Crystal	Symmetry	Case	observed	Theory	Remark	ΔH_f [eV per atom]
orthorhombic CuTe	-	-	formation enthalpy -23.5 kJ/mol (at 298 K, from the electromotive force of cells)	r2SCAN, corrected for spin-orbit coupling	-	-0.07
NaMnHfS₄	Cm, No. 8	-	-	r2SCAN	-	-1.42
CuGaTiO₄	C2/m, No. 12	spin-unpolarized	-	r2SCAN+U	-	-2.23
Li4V2OF7	Cm	-	-	r2SCAN+U	-	-3.01
Na₄Bi₂O₅	P1̄, No. 2	-	-	r2SCAN	-	-1.52
Sr2Bi2O2Se3	C2/m	-	-	r2SCAN+rVV10	-	-1.72
Fe₂CrCSn	P4/mmm, No. 123	-	-	HSE06	doubtful: it includes the strain energy of another functional's geometry	0.31
Sc₄MgB₄ON₂	R3m, No. 160	-	-	r2SCAN	-	-1.58
C₇H₁₅NO₁₀Zn	P1̄, No. 2	-	-	r2SCAN+rVV10	-	-0.84
Pb₄SnS₅	C2/m, No. 12	-	-	r2SCAN	-	-0.63
ZrRhIrPt	Pmmm, No. 47	-	-	r2SCAN	-	-0.91
MnNi₂Ga₃	P4/mmm, No. 123	-	-	r2SCAN	-	-0.31